First-principles data

[r2SCAN+U] Sr2Co(BO3)2 [C2/m], (11-2) surface, ending in O over O and Sr: moment within spheres of topmost atoms (Co) = 2.54 μB
[r2SCAN with independent particles and HSE06's gap] orthorhombic TiO2 (titania) [No. 60], gap: HSE06, wavelength: 589, thickness: 500: spread of the onset of absorption between polarisations = 0.14 eV, absorption coefficient at 589 nm = 0.00 per μm, limiting solar efficiency of a film 500 nm thick = 0.0 %, electronic permittivity by independent particles = 5.89, Abbe number = 17.8; vs measured: TiO2 (rutile, P42/mnm): electronic permittivity = 7.33 (low temperature)
[DFT-r2SCAN] RbNaTiO3 [C2/c], (010) surface, ending in Rb over O: tensile surface stress averaged over directions = 0.3 N/m
[r2SCAN+rVV10] monoclinic PuLaCs2S4 [No. 10]: energy above hull = 4 meV/atom, cohesive energy = 4.79 eV/atom, density = 5.16 g/cm³, formation energy with spin-orbit coupling = -2.062 eV/atom
[r2SCAN+rVV10] orthorhombic lithium indium selenide: bulk over shear modulus = 2.45, longitudinal sound speed = 3.49 km/s, transverse sound speed = 1.79 km/s, mean sound speed = 2.01 km/s, Debye temperature = 202 K, minimum lattice thermal conductivity = 0.45 W/(m K); vs measured: Debye temperature = 265 K (calorimetric, adiabatic microcalorimetry from 2 K)
[r2SCAN+rVV10] a-Te0.57Ge0.3Se0.13 (remark: a learned potential made the glass; its conductivities tend to be high): Cahill-Pohl minimum thermal conductivity at 300 K = 0.25 W/(m K), Cahill-Pohl minimum thermal conductivity at high temperature = 0.25 W/(m K), longitudinal speed of sound = 2.26 km/s, transverse speed of sound = 1.24 km/s
[DFT-r2SCAN] MoIr3 contact to F-terminated diamond(100): interface energy = -0.97 J/m²
[DFT-PBEsol] LiIn5S4Se4 [P-42m]: formation energy = -0.63 eV/atom
[DFT-HSE06] trigonal WAl2Ba3O9 [No. 164]: computed band gap = 3.91 eV
[r2SCAN+U] trigonal CrMgCsF6 [No. 149]: electrons per atom (filled shells, Cs 5p) = 6.0, band centre from the valence band top (filled shells, Cs 5p) = -5.93 eV, electrons per atom (filled shells, Cr 3d) = 3.9, band centre from the valence band top (filled shells, Cr 3d) = -1.95 eV, electrons per atom (filled shells, F 2p) = 5.7, band centre from the valence band top (filled shells, F 2p) = -3.50 eV
[SevenNet-l3i5+D3(BJ) (machine-learned potential)] tetragonal NbSrNO2 [No. 108], under uniaxial strain of +1% in the [110] direction: lowest optical phonon at the zone centre (negative if imaginary) = 94.13 cm⁻¹
[r2SCAN+rVV10 with HSE06 band edges] pyrite-type MgTe2 [Pa-3], Te vacancy, in the growth that favours it most: formation energy with Fermi level in mid gap = 1.28 eV
[r2SCAN+rVV10 with HSE06 band edges] InAlAs2 [R3m], Sn on In's site, in the growth that favours it most: formation energy with Fermi level in mid gap = 0.10 eV
[DFT-r2SCAN] Cs2Pt(CN)4Cl2 [C2/c]: electrons per atom (filled shells, N 2p) = 3.6, band centre from the valence band top (filled shells, N 2p) = -1.64 eV, electrons per atom (filled shells, Cl 3p) = 5.4, band centre from the valence band top (filled shells, Cl 3p) = -1.10 eV
[r2SCAN+D4] hexagonal MoTe2 (molybdenum ditelluride) [No. 190]: barrier to sliding = 0.22 meV/Å², barrier to sliding, at the harder gap if there are two = 0.22 meV/Å²
[DFT-r2SCAN] rhombohedral Sn2CuPd4Y [No. 166]: wavelength (dip in reflectance) = 400 nm, reflectance (dip in reflectance) = 38 %
[Boltzmann equation in r2SCAN+rVV10] monoclinic InMg2CuSe4 [No. 8]: share of the lattice thermal conductivity that is tunnelling between modes at 300 K by the Boltzmann equation in r2SCAN = 2.35 %, ratio of the best direction's lattice thermal conductivity to the worst's at 300 K by the Boltzmann equation in r2SCAN = 1.31, lattice thermal conductivity in its worst direction at 300 K by the Boltzmann equation in r2SCAN = 3.51 W/(m K), mean width of the phonons, as a share of their frequency, at 300 K by the Boltzmann equation in r2SCAN = 2.31 %, mean lattice thermal conductivity at 300 K by the Boltzmann equation in r2SCAN = 4.06 W/(m K)
[DFT-r2SCAN] hexagonal PdRe3 [No. 194]: formation energy = -0.06 eV/atom
[DFT-r2SCAN] orthorhombic Ga9Ir2Y3 [No. 71]: states at the Fermi level per eV per atom of its element (Y 4d) = 0.34, states at the Fermi level per eV per atom of its element (Ir 5d) = 0.47, states at the Fermi level per eV per atom of its element (Ga 4s) = 0.016, states at the Fermi level per eV per atom of its element (Ga 4p) = 0.13
[DFT-PBEsol] tetragonal AgCrTi2 [No. 123]: bulk modulus = 141 GPa
[DFT-r2SCAN] rhombohedral ZnNa4P2 [No. 166]: net magnetic moment = 0.00 μB/atom
[r2SCAN+U shifted to the HSE06 gap] orthorhombic CrFe2O5 [No. 63]: computed onset above band gap = 0.05 eV, onset of direct absorption at 10 per μm = 2.26 eV, direct absorption at 589 nm = 0.00 per μm, efficiency of an ideal solar cell 0.5 μm thick by direct absorption = 18.3 %
[DFT (LDA)] TiMoAl [P63/mmc]: density of states within about 0.2 eV of the Fermi level = 0.567 states/eV per atom
[DFT-r2SCAN] tetragonal PtNiSc2C [No. 123]: formation energy = -0.76 eV/atom